| crystal | space group | system | functional | result | experimental value |
|---|---|---|---|---|---|
| cubic RhCoAl2 | Fm-3m | - | LDA | min. optical phonon freq. at Γ (imag. as negative) 222.9 cm⁻¹; average linear CTE at room temperature 8.729 ppm/K; mode-averaged Grüneisen parameter at room temperature 1.841; C_p at room temperature 89.32 J/(mol K); entropy at 298.15 K 92.84 J/(mol K) | - |
| marcasite-type FeSe2 | Pnnm | - | r²SCAN | min. optical phonon freq. at Γ (imag. as negative) 152.4 cm⁻¹; average linear CTE at room temperature 9.072 ppm/K; mode-averaged Grüneisen parameter at room temperature 1.501; C_p at room temperature 68.64 J/(mol K); entropy at 298.15 K 77.58 J/(mol K) | heat capacity = 72.9 J/(mol K) (298.15 K, quoted from a thermodynamic data assessment), standard entropy = 86.82 J/(mol K) (298 K) |
| orthorhombic ordered In0.5Al0.5P0.5As0.5 | P2221 | - | PBEsol | min. optical phonon freq. at Γ (imag. as negative) 56.72 cm⁻¹; average linear CTE at room temperature 3.639 ppm/K; mode-averaged Grüneisen parameter at room temperature 0.493; C_p at room temperature 44.78 J/(mol K); entropy at 298.15 K 60.44 J/(mol K) | - |
| tetragonal YNiSiN | P4/nmm | - | PBEsol | min. optical phonon freq. at Γ (imag. as negative) 139.3 cm⁻¹; average linear CTE at room temperature 8.566 ppm/K; mode-averaged Grüneisen parameter at room temperature 1.598; C_p at room temperature 83.88 J/(mol K); entropy at 298.15 K 87.20 J/(mol K) | - |
| orthorhombic AlIn2N3 | Imm2 | - | PET-OMAD-S (machine-learned potential) | min. optical phonon freq. at Γ (imag. as negative) 105.3 cm⁻¹; average linear CTE at room temperature 3.717 ppm/K; mode-averaged Grüneisen parameter at room temperature 0.757; C_p at room temperature 110.28 J/(mol K); entropy at 298.15 K 113.52 J/(mol K) | - |
| monoclinic ordered Ga0.5Al0.5P | P2/m | - | PET-OMAD-S (machine-learned potential) | min. optical phonon freq. at Γ (imag. as negative) 63.06 cm⁻¹; average linear CTE at room temperature 4.746 ppm/K; mode-averaged Grüneisen parameter at room temperature 0.607; C_p at room temperature 42.96 J/(mol K); entropy at 298.15 K 49.62 J/(mol K) | - |
| half-Heusler HfIrBi | - | - | PBEsol | min. optical phonon freq. at Γ (imag. as negative) 139.4 cm⁻¹; average linear CTE at room temperature 7.066 ppm/K; mode-averaged Grüneisen parameter at room temperature 1.742; C_p at room temperature 73.23 J/(mol K); entropy at 298.15 K 117.93 J/(mol K) | - |
| cubic NiAl | P213 | - | r²SCAN | min. optical phonon freq. at Γ (imag. as negative) 164.0 cm⁻¹; average linear CTE at room temperature 9.900 ppm/K; mode-averaged Grüneisen parameter at room temperature 1.654; C_p at room temperature 44.62 J/(mol K); entropy at 298.15 K 46.58 J/(mol K) | NiAl (Pm-3m): linear thermal expansion coefficient = 14.5 10⁻⁶/K (mean up to 600 C), heat capacity = 45.9 J/(mol K) (300 K); NiAl (cubic, Pm-3m): standard entropy = 54.1 J/(mol K) (298 K) |
| tetragonal Mg3BN3 | P4/mmm | pressure: 5 GPa | PET-OMAD-S (machine-learned potential) | min. optical phonon freq. at Γ (imag. as negative) 161.8 cm⁻¹; average linear CTE at room temperature 10.10 ppm/K; α_⊥c(300 K) 12.62 ppm/K; α_c at room temperature 5.055 ppm/K; mode-averaged Grüneisen parameter at room temperature 1.435; C_p at room temperature 122.85 J/(mol K) | - |
| hexagonal TaAl | P-6m2 | - | LDA | min. optical phonon freq. at Γ (imag. as negative) 173.7 cm⁻¹; average linear CTE at room temperature 6.754 ppm/K; α_⊥c(300 K) 7.110 ppm/K; α_c at room temperature 6.041 ppm/K; mode-averaged Grüneisen parameter at room temperature 1.469; C_p at room temperature 46.92 J/(mol K) | TaAl (phase not stated): linear thermal expansion coefficient = 11.43 10⁻⁶/K |
| orthorhombic InAl5P6 | C222 | - | r²SCAN | min. optical phonon freq. at Γ (imag. as negative) 95.77 cm⁻¹; average linear CTE at room temperature 3.551 ppm/K; mode-averaged Grüneisen parameter at room temperature 0.571; C_p at room temperature 250.2 J/(mol K); entropy at 298.15 K 263.2 J/(mol K) | - |
| alpha-cristobalite GaPO4 | - | - | PET-OMAD-S (machine-learned potential) | min. optical phonon freq. at Γ (imag. as negative) 55.04 cm⁻¹; average linear CTE at room temperature 25.78 ppm/K; mode-averaged Grüneisen parameter at room temperature 0.651; C_p at room temperature 99.84 J/(mol K); entropy at 298.15 K 110.70 J/(mol K) | GaPO4 (P3121): standard entropy = 105 J/(mol K) (298 K); GaPO4 (alpha-quartz type, P3121): heat capacity = 92.4 J/(mol K) (single crystal, 298 K); GaPO4 (high cristobalite, cubic, F-43m): linear thermal expansion coefficient = 7.17 10⁻⁶/K (above transition at 605 C, high-temperature XRD) |
| tetragonal Ga2SbBi | I-42d | - | r²SCAN | min. optical phonon freq. at Γ (imag. as negative) 45.68 cm⁻¹; average linear CTE at room temperature 6.561 ppm/K; mode-averaged Grüneisen parameter at room temperature 0.719; C_p at room temperature 96.20 J/(mol K); entropy at 298.15 K 164.52 J/(mol K) | - |
| rhombohedral IrRh | R-3m | - | PET-OMAD-S (machine-learned potential) | min. optical phonon freq. at Γ (imag. as negative) 140.5 cm⁻¹; average linear CTE at room temperature 6.721 ppm/K; α_⊥c(300 K) 6.425 ppm/K; α_c at room temperature 7.312 ppm/K; mode-averaged Grüneisen parameter at room temperature 2.374; C_p at room temperature 47.90 J/(mol K) | - |
| cubic Ta3Ag | Pm-3n | - | r²SCAN | min. optical phonon freq. at Γ (imag. as negative) 73.52 cm⁻¹; average linear CTE at room temperature 8.123 ppm/K; mode-averaged Grüneisen parameter at room temperature 2.035; C_p at room temperature 101.68 J/(mol K); entropy at 298.15 K 169.44 J/(mol K) | - |
| α-CaH2 | - | - | PET-OMAD-S (machine-learned potential) | min. optical phonon freq. at Γ (imag. as negative) 121.2 cm⁻¹; average linear CTE at room temperature 16.07 ppm/K; mode-averaged Grüneisen parameter at room temperature 1.233; C_p at room temperature 39.00 J/(mol K); entropy at 298.15 K 36.15 J/(mol K) | heat capacity = 41 J/(mol K) (single crystal, 298 K), standard entropy = 42 J/(mol K) (298.15 K) |